r2SCAN meta-GGA gives Ti5RuFe4 [P4/mmm] (+1.6% uniaxial strain along [110]) a lattice constant a of 2.983 Å, a lattice constant c of 14.79 Å, a density of 7.111 g/cm³, a mean distance to the nearest neighbour of 2.551 Å, a shortest distance from Ru to its first shell of neighbours of 2.602 Å and a longest distance from Ru to its first shell of neighbours of 2.641 Å.
r2SCAN meta-GGA predicts that Co substituting for Zn in stannite Cu2ZnSiTe4 [I-42m] (1 in 4) has a lattice constant a of 5.970 Å, a lattice constant c of 11.86 Å, a mean distance from the doped site to its 4 nearest neighbours of 2.607 Å and a change in volume per atom of -0.588 %.
r2SCAN meta-GGA gives Lu5Si3 [P63/mcm] a lattice constant a of 8.187 Å and a lattice constant c of 6.130 Å. When it is measured, a = 8.21, c = 6.14 Å (Mn5Si3 type).
r2SCAN meta-GGA gives SrAgZnGa [Cm] a lattice constant a of 7.734 Å, a lattice constant b of 4.466 Å, a lattice constant c of 6.073 Å, a density of 5.782 g/cm³, a mean distance to the nearest neighbour of 2.789 Å and a mean distance from Ag to its 6 nearest neighbours of 2.714 Å.
r2SCAN+rVV10 gives BiMg2VO6 [Pnma] a lattice constant a of 12.147 Å, a lattice constant b of 5.437 Å and a lattice constant c of 7.887 Å.
HSE06 hybrid DFT predicts that anticotunnite Cs2S has a lattice constant a of 8.734 Å, a lattice constant b of 5.407 Å, a lattice constant c of 10.49 Å, a density of 3.994 g/cm³, a mean distance to the nearest neighbour of 3.451 Å and a shortest distance between two atoms of 3.433 Å. In experiments on it, a = 8.571, b = 5.383, c = 10.385 Å (diffraction, on the paper's own axes) and the density is 4.19 g/cm³ (direct density measurement).
r2SCAN meta-GGA gives ordered Cd0.2Zn0.8Se0.6Te0.4 [R3m] a lattice constant a of 4.185 Å, a lattice constant c of 51.77 Å, a density of 5.495 g/cm³ and a mean distance to the nearest neighbour of 2.521 Å.
GGA-PBEsol predicts that FeCo4Pd8 [C2/m] (pressurized to 8 GPa) has a lattice constant a of 8.302 Å, a lattice constant b of 3.709 Å, a lattice constant c of 10.84 Å, a density of 11.41 g/cm³, a mean distance to the nearest neighbour of 2.569 Å and a mean distance from the Pd site to its 12 nearest neighbours of 2.632 Å.
r2SCAN meta-GGA predicts that SrTa2O6 [P4/mmm] has a lattice constant a of 3.932 Å and a lattice constant c of 7.968 Å.
r2SCAN meta-GGA gives γ-CuTi-type TiAg a lattice constant a of 2.901 Å, a lattice constant c of 8.146 Å, a density of 7.543 g/cm³, a mean distance to the nearest neighbour of 2.846 Å and a mean distance from Ti to its 12 nearest neighbours of 2.874 Å. In experiments on it, a = 2.903 Å.